First-principles data

| compound | symmetry | case | method | remark | result | observed |
|---|---|---|---|---|---|---|
| RbFe2As2 | I4/mmm | - | DFT-PBEsol | - | electronic density of states near the Fermi level (within about 0.4 eV) 0.776 states/eV per atom; spin polarisation near the Fermi level -55.18 %; largest normal-mode wavenumber at the simulation cell's Brillouin-zone center 321.2 cm^-1; largest local spin magnetic moment μ_spin 0.858 μ_B | - |
| Ca2ScAl2Se6 | C2 | - | DFT-PBEsol | - | electronic density of states near the Fermi level (within about 0.4 eV) 0.329 states/eV per atom; G_Hill 31.14 GPa; Hill-averaged Young's modulus 77.77 GPa; largest normal-mode wavenumber at the simulation cell's Brillouin-zone center 309.5 cm^-1; ΔH_mix relative to Ca2Sc3Se6 (C2/m) and Ca2Al3Se6 (C2/m) 8.670 meV/atom; ν_H 0.249 | - |
| MnPd2Al4 | R-3m | AFM, alternating (10-10) planes | DFT-r2SCAN | - | electronic density of states near the Fermi level (within about 0.4 eV) 0.406 states/eV per atom; largest local spin magnetic moment μ_spin 3.153 μ_B | - |
| Sc4PtZn2Ga | R-3m | - | DFT-PBEsol | - | electronic density of states near the Fermi level (within about 0.4 eV) 0.597 states/eV per atom | - |
| Ba3Rh2O7 | I4/mmm | neutral Rh vacancy, 24-atom cell | DFT-PBEsol | - | electronic density of states near the Fermi level (within about 0.4 eV) 0.642 states/eV per atom; spin polarisation near the Fermi level -1.97 %; cell spin magnetic moment 4.124 μ_B; largest local spin magnetic moment μ_spin 0.970 μ_B | - |
| Ga3AlN2As2 | P3m1 | Se-for-As substitution (Se_{As}) (next to 1 Al and 3 Ga), substituted fraction x = 1/8 | PBEsol+D3(BJ) | - | electronic density of states near the Fermi level (within about 0.4 eV) 0.125 states/eV per atom | - |
| α-Co | P63/mmc | - | DFT-r2SCAN | - | electronic density of states near the Fermi level (within about 0.4 eV) 0.813 states/eV per atom; spin polarisation near the Fermi level -68.15 %; largest local spin magnetic moment μ_spin 1.738 μ_B | ordered moment 1.71 μB (powder, for Co) |
| Mg2Ru3O8 | C2/m | - | DFT-r2SCAN | doubtful: two programs disagree under PBEsol | electronic density of states near the Fermi level (within about 0.4 eV) 0.319 states/eV per atom; spin polarisation near the Fermi level -67.45 %; largest local spin magnetic moment μ_spin 1.274 μ_B | - |
| TiAl3 | I4/mmm | - | r2SCAN+D3(BJ) | - | electronic density of states near the Fermi level (within about 0.4 eV) 0.350 states/eV per atom | - |
| KMoOsO6 | P-31c | - | DFT-PBEsol | - | electronic density of states near the Fermi level (within about 0.4 eV) 0.498 states/eV per atom; spin polarisation near the Fermi level 3.05 %; largest local spin magnetic moment μ_spin 0.857 μ_B | - |
| NiAs-type CoS | P63/mmc | - | WC | - | electronic density of states near the Fermi level (within about 0.4 eV) 0.821 states/eV per atom | - |
| Sr2MgPd4Si3 | P-4m2 | Ge substituting for Si (4-fold site), 1 in 12 | DFT-r2SCAN | - | electronic density of states near the Fermi level (within about 0.4 eV) 0.490 states/eV per atom | - |
| Ti3WO8 | Immm | - | HSE12 | - | electronic density of states near the Fermi level (within about 0.4 eV) 0.041 states/eV per atom; spin polarisation near the Fermi level 81.58 %; largest local spin magnetic moment μ_spin 0.939 μ_B | - |
| Sc4Au2TlCd | P4/mmm | 1/1 SL | WC | - | electronic density of states near the Fermi level (within about 0.4 eV) 0.936 states/eV per atom | - |
| Ba4In2O | I41/amd | Si substituting for In, 1 in 8 | DFT-HSE06 | - | electronic density of states near the Fermi level (within about 0.4 eV) 0.276 states/eV per atom | - |
| Cu6BiSbSe8 | Amm2 | - | r2SCAN-L | doubtful: the average over energy may be far from the value at the Fermi level itself, and can even change the other way | electronic density of states near the Fermi level (within about 0.4 eV) 0.587 states/eV per atom | - |
| MoIr3 | P63/mmc | Mn substituting for Mo, 1 in 6 | DFT-r2SCAN | - | electronic density of states near the Fermi level (within about 0.4 eV) 0.544 states/eV per atom; spin polarisation near the Fermi level 14.01 %; cell spin magnetic moment 4.404 μ_B; largest local spin magnetic moment μ_spin 3.935 μ_B | - |
| Mn2Fe3Ni3 | P4mm | Pd-for-Ni substitution (Pd_{Ni}) (next to 4 Fe, 4 Mn and 4 Ni), substituted fraction x = 1/12 | DFT-r2SCAN | - | electronic density of states near the Fermi level (within about 0.4 eV) 0.614 states/eV per atom; spin polarisation near the Fermi level -49.18 %; cell spin magnetic moment 71.26 μ_B; largest local spin magnetic moment μ_spin 3.698 μ_B | - |
| SrIr5Zn7 | C2 | Ga-for-Zn substitution (Ga_{Zn}) (next to 4 Ir and 6 Zn), substituted fraction x = 1/14 | OFR2 | - | electronic density of states near the Fermi level (within about 0.4 eV) 0.552 states/eV per atom | - |
| Sr3Sc2O7 | I4/mmm | lattice fixed to that of Ba3Sc2O7 | DFT-HSE06 | - | electronic density of states near the Fermi level (within about 0.4 eV) 0.733 states/eV per atom | - |
| BaPt2Sb2 | C2/m | - | DFT-r2SCAN | - | electronic density of states near the Fermi level (within about 0.4 eV) 0.486 states/eV per atom | - |
| Au4Ag3CdIn | P-1 | P-1 atomic arrangement with 100% mixed pairs | HSEsol | - | electronic density of states near the Fermi level (within about 0.4 eV) 0.237 states/eV per atom | - |
| NdRhSi3 | I4mm | - | DFT-r2SCAN | - | electronic density of states near the Fermi level (within about 0.4 eV) 0.557 states/eV per atom; spin polarisation near the Fermi level 47.02 %; largest local spin magnetic moment μ_spin 2.804 μ_B | - |
| La8SnBi4Te3 | R-3m | - | DFT-PBEsol | - | electronic density of states near the Fermi level (within about 0.4 eV) 0.370 states/eV per atom | - |